Calculated properties

Task: estimate the r2SCAN meta-GGA result for the (011) surface of ScVPt2Sn2 (space group Pmn21) (ending in Sc over Pt, from the bulk band edges).
Answer: valence band maximum below the vacuum level 3.66 eV

Task: estimate the r2SCAN + SOC result for electrons in Bi$_3$InS$_6$ (space group Cmc2$_1$) (remark: The undoped crystal's own electrons and holes change the coefficient by 10 μV/K or more up to 10¹⁸ per cm³ at 900 K, and the second set's often at heavier doping and lower temperature too. Those values hang on the gap, and on giving electrons and holes the same relaxation time. r2SCAN usually makes a gap too narrow. HSE06 gives these bands a gap of 1.46 eV).
Answer: peak relaxation-time-normalized power factor at 300 K 7.4 ×10¹⁰ W/(m K² s), peak relaxation-time-normalized power factor at 600 K 15 ×10¹⁰ W/(m K² s) and peak relaxation-time-normalized power factor at 900 K 20 ×10¹⁰ W/(m K² s)

Task: estimate the rVV10 result for Sn$_2$O$_3$ (tin sesquioxide) (space group R-3) ((0001) biaxial strain, ε = +2.4%).
Answer: softest optical mode frequency at q = 0 (negative if unstable) 106.2 cm-1

Task: estimate the DFT-LDA result for MgSiO3 (space group R32).
Answer: V/N 8.5 Å3/atom
Measurements on MgSiO3 (Pbca) find a volume of 10.41 Å³/atom (diffraction).

Task: estimate the r2SCAN meta-GGA result for PdPt5Zn2 (space group Pbam).
Answer: average Bader volume per Pd atom 14.6 Å3, average Bader volume per Pt atom 16.7 Å3 and average Bader volume per Zn atom 9.9 Å3

Task: estimate the r2SCAN meta-GGA result for La2YScS6 (space group P21/c) (at 600 K).
Answer: 50% thermal conductivity accumulation frequency 38 cm-1 and 90% thermal conductivity accumulation frequency 164 cm-1

Task: estimate the HSE06 hybrid DFT result for Sr2AgP (space group R-3m).
Answer: computed electronic band gap 0.99 eV

Task: estimate the r2SCAN+rVV10 result for Rb2TiSe3 (space group Cmcm).
Answer: E$_{form}$ -1.47 eV/atom

Q: What does r2SCAN meta-GGA give for NaHSO$_4$·H$_2$O (space group Cc) (remark: signs depend on the cell's orientation)?
A: The e$_{31}$ is 0.13 C/m2, the e$_{32}$ is 0.14 C/m2, the e$_{33}$ is 0.19 C/m2 and the e$_{35}$ is -0.17 C/m2.

Task: estimate the DFT (PBEsol) result for RbIBr$_2$ (rubidium dibromoiodide) (space group R-3m).
Answer: bulk elastic modulus 10 GPa

Q: What does r2SCAN meta-GGA give for a random alloy of Al$_{3.467}$Sb$_{0.533}$C$_3$ (space group R-3m) (remark: The cell didn't keep the structure that is given, since its atoms moved up to 1.2 Å from their sites, so its values are those of a distorted form)?
A: The V/N is 12.7 Å3/atom.

Q: What does r2SCAN meta-GGA give for IrMoO$_6$Ru (space group P3m1) ((0001) biaxial strain, ε = +0.5%)?
A: The net magnetic moment μ is 0.21 μB/atom.

Task: estimate the r2SCAN+rVV10 result for NaPaSe$_4$Tl$_2$ (space group P2/m).
Answer: sodium electric field gradient (V$_{zz}$) -0.24 ×10²¹ V/m², sodium electric field gradient (EFG) asymmetry parameter 0.77, Na quadrupolar coupling magnitude 0.609 MHz, highest Na NQR frequency 0.333 MHz, protactinium electric field gradient (V$_{zz}$) -22.7 ×10²¹ V/m² and protactinium electric field gradient (EFG) asymmetry parameter 0.92

Q: What does r2SCAN meta-GGA give for Sb$_3$SiZr$_5$ (space group P6$_3$/mcm)?
A: The EPC constant λ is 0.35, the relative contribution of the three lowest phonon branches to λ is 8 %, the superconducting T$_c$ is 0.00 K, the anisotropic superconducting transition temperature is 0.12 K, the renormalized Sommerfeld coefficient γ$_0$(1 + λ$_{ep}$) is 12 mJ/(K² mol of formula units) and the Fermi-level density of states g(E$_F$) summed over spin is 0.43 per eV per atom.

Q: What does r2SCAN meta-GGA give for the (101) surface of BeSiP2 (space group I-42d) (ending in half a plane of P over Be)?
A: The outward displacement of the outermost P atoms relative to the slab centre is -0.20 Å.

Task: estimate the r2SCAN meta-GGA result for ScZn$_5$ (space group C2/m).
Answer: absorptive part of the interband relative permittivity at 0.5 eV 49, absorptive part of the interband relative permittivity at 0.75 eV 45, absorptive part of the interband relative permittivity at 1 eV 35, absorptive part of the interband relative permittivity at 1.25 eV 26, absorptive part of the interband relative permittivity at 1.5 eV 20 and absorptive part of the interband relative permittivity at 2 eV 19

Q: What does r2SCAN meta-GGA give for Al$_4$Au$_3$SiY$_2$ (space group P-4m2)?
A: The absorptive part of the interband relative permittivity at 0.5 eV is 65, the absorptive part of the interband relative permittivity at 0.75 eV is 43, the absorptive part of the interband relative permittivity at 1 eV is 29, the absorptive part of the interband relative permittivity at 1.25 eV is 22, the absorptive part of the interband relative permittivity at 1.5 eV is 17 and the absorptive part of the interband relative permittivity at 2 eV is 18.

Q: What does r2SCAN+rVV10 give for GaInTe$_4$Zn (space group I-4)?
A: The energy above hull (E$_{hull}$) is 4 meV atom⁻¹, the cohesive energy of the solid is 2.94 eV/atom, the D$_{calc}$ is 5.64 g/cc and the ΔE$_f$ with SOC is -0.449 eV/atom.

Task: estimate the AM05 result for NbCr2Si (space group Ama2) (remark: doubtful: it includes the strain energy of another functional's geometry).
Answer: E$_{form}$ -0.33 eV/atom

Task: estimate the r2SCAN meta-GGA result for GaAlO3 (space group P2/m).
Answer: E$_{form}$ -2.59 eV/atom

Task: estimate the r2SCAN meta-GGA result for Cd$_5$Hg$_3$S$_8$ (space group R3m).
Answer: electron effective mass 0.09 m_e

Q: What does r2SCAN+rVV10 give for HfP$_2$S$_6$ (space group R3)?
A: The computed smallest valence-to-conduction band separation at the same k-point is 2.33 eV and the computed band gap including spin-orbit coupling is 2.23 eV.

Task: estimate the r2SCAN+rVV10 and r2SCAN result for Cu$_2$Ga$_2$STe$_3$ (space group C2).
Answer: stiffness coefficient c$_{44}$ 39.7 GPa, stiffness coefficient c$_{55}$ 27.4 GPa, stiffness coefficient c$_{66}$ 42.7 GPa, stiffness coefficient c$_{15}$ -10.9 GPa, stiffness coefficient c$_{25}$ 0.8 GPa and stiffness coefficient c$_{35}$ 10.1 GPa

Task: estimate the r2SCAN+rVV10 result for AgS$_4$ (space group C2/m).
Answer: stiffness coefficient c$_{44}$ 8.6 GPa, stiffness coefficient c$_{55}$ 40.1 GPa, stiffness coefficient c$_{66}$ 6.9 GPa, stiffness coefficient c$_{15}$ -22.3 GPa, stiffness coefficient c$_{25}$ -17.9 GPa and stiffness coefficient c$_{35}$ -41.8 GPa